According to r²SCAN, NbO4Sc (No. 63) has a density of 4.68 g/cm³, an energy above competing phases of 50 meV/atom and a cohesive energy of 6.95 eV/atom.
At the HSE level, AsNi2O6Sc (No. 146) shows an electronic permittivity of 4.26, a refractive index of 2.06, a birefringence of 0.016, a reflectance below the gap of 0.121 and an electronic polarisability of 12.5 Å³ per formula unit.
According to TM, CGaNSi (No. 156) has a formation energy of -0.48 eV per atom.
According to HSE, Ce2K2MnSe6 (No. 12) has a calculated least direct gap of 1.42 eV.
At the GGA-PBEsol level, phosphorus incorporated on the nitrogen sublattice in Co2FeInN (No. 123) (1 in 6) shows a substitution energy of 0.77 eV.
At the r²SCAN level, Hf3Mn2Pt (No. 123) shows an interband ε2 (3 eV) of 22 and an interband ε2 (5 eV) of 8.8.
According to vdW-DF2, CN2Zn (No. 166) has a volume of 11.7 Å³ per atom. As measured, CN2Zn (I-42d) has a volume of 13.16 Å³/atom (293 K, diffraction).
At the r²SCAN+rVV10 level, BiSb2Te4 (No. 166) shows a reflectance (450 nm) of 79 %, a reflectance (550 nm) of 77 %, a reflectance (633 nm) of 76 % and a reflectance (650 nm) of 76 %.
At the r²SCAN+rVV10 level, C13H21NaO4 (No. 1) shows a mean Bader basin volume (Na) of 8.4 Å³, a mean Bader basin volume (H) of 6.1 Å³, a mean Bader basin volume (C) of 9.5 Å³ and a mean Bader basin volume (O) of 17.4 Å³.
At the r²SCAN with HSE06 band edges level, Nb3Pb on top of GaN(000-1) (remark: this method failed its lab check) shows an electron barrier of 0.99 eV and a hole barrier of 2.16 eV.
At the r²SCAN+U level, FeNbO4 (No. 12) shows an energy above competing phases of -17 meV/atom.
At the r²SCAN+rVV10 level, Cs2BeSiS4 (Fddd) shows a hole mass (along a) of 1.0 m_e and a hole mass (along b) of 1.8 m_e.
At the r²SCAN level, Hf3NRh (No. 63) shows an absorption of a small sphere in water (400 to 700 nm) of 18 μm²/μm³ and an absorption of a small sphere in water (700 to 1350 nm) of 4.6 μm²/μm³.
At the GGA-PBEsol level, the (010) surface of PtGe2 (Pnnm) shows a surface energy of 1.28 J/m².
At the r²SCAN+SOC level, conduction electrons in As3Mg2PSi2 (No. 5) shows a highest power factor over relaxation time (300 K) of 5.6 ×10¹⁰ W/(m K² s), a highest power factor over relaxation time (600 K) of 20 ×10¹⁰ W/(m K² s) and a highest power factor over relaxation time (900 K) of 41 ×10¹⁰ W/(m K² s).
According to r²SCAN, a (010)-oriented BaO5Sr4 surface (No. 12) (terminated by BaO5Sr4 over BaO5Sr4) has a surface energy of 1.19 J/m².
According to r²SCAN, MgAgAu4 (C2/m) has an elastic constant (C44) of 27.9 GPa, an elastic constant (C55) of 17.5 GPa, an elastic constant (C66) of 35.0 GPa, an elastic constant (C15) of 8.2 GPa, an elastic constant (C25) of -8.4 GPa and an elastic constant (C35) of -8.8 GPa.
At the r²SCAN+rVV10 level, Ba2S5Sn2 (No. 12) shows an interband onset of 0.78 eV, a sunlight absorbed by an opaque piece of 65 %, a width of hyperbolic range of 0.54 eV and a mean interband ε2 from 800 to 2500 nm of 6.6.
According to r²SCAN, Al2LaPd (No. 63) has an elastic constant (C44) of 35.9 GPa, an elastic constant (C55) of 66.7 GPa and an elastic constant (C66) of 22.5 GPa.
According to r²SCAN+rVV10, BaLaGaSe4 (P21/m) has a gap slope with pressure of -80.6 meV/GPa, a calculated gap slope with log volume of 3.18 eV, a calculated least direct gap slope with log volume of 3.37 eV and a hydrostatic bulk modulus of 39.5 GPa.
According to HSE, Cu2Ge3O8 (No. 12) has an electronic permittivity of 3.88, a refractive index of 1.97, a birefringence of 0.142, a reflectance below the gap of 0.107 and an electronic polarisability of 15.7 Å³ per formula unit.
At the HSE level, B2O6Tl3Y (No. 164) shows a calculated band gap of 3.45 eV.
At the r²SCAN level, rock-salt PY shows a bulk modulus of 90 GPa.
According to r²SCAN, Ca3CoC4 (C2/m) has a bulk modulus of 72 GPa.